Computed values

Within r2SCAN, Pr2Ta2O7Cl2 [C2/m] (at 300 K) is found to have a lattice contribution to the thermal conductivity parallel to a of 4.5 W/mK, a κph ∥ b of 11 W/mK and a lattice thermal conductivity along [001] of 4.3 W/mK.
Within r2SCAN, CdPt3O6 [Cmmm] (at 300 K) is found to have a lattice thermal conductivity κL of 42 W/mK, an isotopically pure κph of 43 W/mK, a κL at 100 nm grain size of 17 W/mK, a lattice contribution to the thermal diffusivity of 16 mm²/s, an isochoric heat capacity Cv of 2.61 MJ/(m³ K) and a heat-capacity-weighted anharmonic linewidth (% of frequency) of 0.47.
Cu2Al2TeSe3 [C2] (at 600 K) was studied in r2SCAN, where its lattice thermal conductivity κL equals 2.6 W/mK, its isotopically pure κph equals 2.6 W/mK, its κL at 100 nm grain size equals 1.5 W/mK, its lattice contribution to the thermal diffusivity equals 1.4 mm²/s, its isochoric heat capacity Cv equals 1.77 MJ/(m³ K) and its heat-capacity-weighted anharmonic linewidth (% of frequency) equals 4.6.
ZnGeAs2 [P-4m2] (at 300 K) was studied in r2SCAN, where its lattice thermal conductivity κL equals 26 W/mK, its isotopically pure κph equals 27 W/mK, its κL at 100 nm grain size equals 11 W/mK, its lattice contribution to the thermal diffusivity equals 15 mm²/s, its isochoric heat capacity Cv equals 1.72 MJ/(m³ K) and its heat-capacity-weighted anharmonic linewidth (% of frequency) equals 0.73. Experimentally, ZnGeAs2 (I-42d) has a thermal conductivity of 11 W/(m K) (300 K).
Within r2SCAN, HoAlO3 [Pnma] (at 300 K) is found to have a lattice thermal conductivity κL of 11 W/mK, an isotopically pure κph of 11 W/mK, a κL at 100 nm grain size of 6.3 W/mK, a lattice contribution to the thermal diffusivity of 3.8 mm²/s, an isochoric heat capacity Cv of 2.98 MJ/(m³ K) and a heat-capacity-weighted anharmonic linewidth (% of frequency) of 1.5.
Ba3Ga2N4 [Pnna] (at 600 K) was studied in r2SCAN, where its lattice contribution to the thermal conductivity parallel to a equals 1.0 W/mK, its κph ∥ b equals 1.9 W/mK and its lattice thermal conductivity along [001] equals 0.91 W/mK.
Within r2SCAN, RuSbO4 [P21/c] (at 600 K) is found to have a lattice thermal conductivity κL of 17 W/mK, an isotopically pure κph of 18 W/mK, a κL at 100 nm grain size of 11 W/mK, a lattice contribution to the thermal diffusivity of 5.2 mm²/s, an isochoric heat capacity Cv of 3.36 MJ/(m³ K) and a heat-capacity-weighted anharmonic linewidth (% of frequency) of 1.5.
MgSe2O5 [Pbcn] (at 300 K) was studied in r2SCAN, where its lattice thermal conductivity κL equals 3.1 W/mK, its isotopically pure κph equals 3.1 W/mK, its κL at 100 nm grain size equals 2.3 W/mK, its lattice contribution to the thermal diffusivity equals 1.3 mm²/s, its isochoric heat capacity Cv equals 2.34 MJ/(m³ K) and its heat-capacity-weighted anharmonic linewidth (% of frequency) equals 2.2.
LiPdGaF6 [P-31c] (at 300 K) was studied in r2SCAN, where its lattice thermal conductivity κL equals 5.8 W/mK, its isotopically pure κph equals 5.8 W/mK, its κL at 100 nm grain size equals 4.1 W/mK, its lattice contribution to the thermal diffusivity equals 1.9 mm²/s, its isochoric heat capacity Cv equals 3.03 MJ/(m³ K) and its heat-capacity-weighted anharmonic linewidth (% of frequency) equals 3.1.
Within r2SCAN+rVV10, Mg2P2Se6 [C2/m] (at 600 K) is found to have a lattice contribution to the thermal conductivity parallel to a of 3.5 W/mK, a κph ∥ b of 3.2 W/mK and a lattice thermal conductivity along [001] of 0.99 W/mK.
Within r2SCAN+rVV10, NdSBr [P21/c] (at 600 K) is found to have a lattice contribution to the thermal conductivity parallel to a of 0.81 W/mK, a κph ∥ b of 1.3 W/mK and a lattice thermal conductivity along [001] of 1.2 W/mK.
rhombohedral La2CoMnO6 (at 300 K) was studied in r2SCAN+U, where its lattice thermal conductivity κL equals 2.3 W/mK, its isotopically pure κph equals 2.3 W/mK, its κL at 100 nm grain size equals 2.1 W/mK, its lattice contribution to the thermal diffusivity equals 0.81 mm²/s, its isochoric heat capacity Cv equals 2.83 MJ/(m³ K) and its heat-capacity-weighted anharmonic linewidth (% of frequency) equals 3.3.
Mn3Ga2O8 [C2/m] (at 600 K) was studied in r2SCAN+U, where its lattice thermal conductivity κL equals 5.5 W/mK, its isotopically pure κph equals 5.5 W/mK, its κL at 100 nm grain size equals 4.2 W/mK, its lattice contribution to the thermal diffusivity equals 1.6 mm²/s, its isochoric heat capacity Cv equals 3.49 MJ/(m³ K) and its heat-capacity-weighted anharmonic linewidth (% of frequency) equals 3.6.
YIn2AlS6 [C2/c] (at 600 K) was studied in r2SCAN+rVV10, where its lattice thermal conductivity κL equals 0.86 W/mK, its isotopically pure κph equals 0.86 W/mK, its κL at 100 nm grain size equals 0.74 W/mK, its lattice contribution to the thermal diffusivity equals 0.52 mm²/s, its isochoric heat capacity Cv equals 1.65 MJ/(m³ K) and its heat-capacity-weighted anharmonic linewidth (% of frequency) equals 5.8.
Within r2SCAN+rVV10, SrCaSe2 [R-3m] (at 300 K) is found to have a lattice contribution to the thermal conductivity parallel to a of 9.6 W/mK, a κph ∥ b of 9.6 W/mK and a lattice thermal conductivity along [001] of 10 W/mK.
Within r2SCAN+rVV10, BaCaMgSbP [Cmc21] (at 300 K) is found to have a lattice thermal conductivity κL of 2.7 W/mK, an isotopically pure κph of 2.7 W/mK, a κL at 100 nm grain size of 1.8 W/mK, a lattice contribution to the thermal diffusivity of 2.1 mm²/s, an isochoric heat capacity Cv of 1.30 MJ/(m³ K) and a heat-capacity-weighted anharmonic linewidth (% of frequency) of 1.4.
Within r2SCAN, NaScGe2O6 [C2/c] (at 600 K) is found to have a lattice thermal conductivity κL of 1.8 W/mK, an isotopically pure κph of 1.8 W/mK, a κL at 100 nm grain size of 1.7 W/mK, a lattice contribution to the thermal diffusivity of 0.60 mm²/s, an isochoric heat capacity Cv of 3.04 MJ/(m³ K) and a heat-capacity-weighted anharmonic linewidth (% of frequency) of 8.0.
BaSnS2 [P21/c] (at 300 K) was studied in r2SCAN+rVV10, where its lattice thermal conductivity κL equals 1.3 W/mK, its isotopically pure κph equals 1.3 W/mK, its κL at 100 nm grain size equals 1.1 W/mK, its lattice contribution to the thermal diffusivity equals 0.97 mm²/s, its isochoric heat capacity Cv equals 1.36 MJ/(m³ K) and its heat-capacity-weighted anharmonic linewidth (% of frequency) equals 2.3.
Within r2SCAN+rVV10, Ag2HgSnTe3S [Cm] (at 300 K) is found to have a lattice thermal conductivity κL of 0.39 W/mK, an isotopically pure κph of 0.39 W/mK, a κL at 100 nm grain size of 0.31 W/mK, a lattice contribution to the thermal diffusivity of 0.29 mm²/s, an isochoric heat capacity Cv of 1.31 MJ/(m³ K) and a heat-capacity-weighted anharmonic linewidth (% of frequency) of 7.6.
CoFeGe2O6 [C2/c] (at 300 K) was studied in r2SCAN+U, where its lattice contribution to the thermal conductivity parallel to a equals 6.8 W/mK, its κph ∥ b equals 6.6 W/mK and its lattice thermal conductivity along [001] equals 10 W/mK.
RbLaSe2 [R-3m] (at 300 K) was studied in r2SCAN+rVV10, where its lattice contribution to the thermal conductivity parallel to a equals 3.7 W/mK, its κph ∥ b equals 3.7 W/mK and its lattice thermal conductivity along [001] equals 1.9 W/mK.
2H-WTe2 (at 300 K) was studied in r2SCAN+rVV10, where its lattice thermal conductivity κL equals 18 W/mK, its isotopically pure κph equals 19 W/mK, its κL at 100 nm grain size equals 8.5 W/mK, its lattice contribution to the thermal diffusivity equals 12 mm²/s, its isochoric heat capacity Cv equals 1.54 MJ/(m³ K) and its heat-capacity-weighted anharmonic linewidth (% of frequency) equals 0.33.
Within r2SCAN+rVV10, Bi2Te3 [R3m] (at 600 K) is found to have a lattice thermal conductivity κL of 0.86 W/mK, an isotopically pure κph of 0.86 W/mK, a κL at 100 nm grain size of 0.62 W/mK, a lattice contribution to the thermal diffusivity of 0.74 mm²/s, an isochoric heat capacity Cv of 1.16 MJ/(m³ K) and a heat-capacity-weighted anharmonic linewidth (% of frequency) of 6.3.
Within r2SCAN, YGaTeO6 [P-31c] (at 600 K) is found to have a lattice thermal conductivity κL of 5.3 W/mK, an isotopically pure κph of 5.3 W/mK, a κL at 100 nm grain size of 4.0 W/mK, a lattice contribution to the thermal diffusivity of 1.7 mm²/s, an isochoric heat capacity Cv of 3.10 MJ/(m³ K) and a heat-capacity-weighted anharmonic linewidth (% of frequency) of 2.7.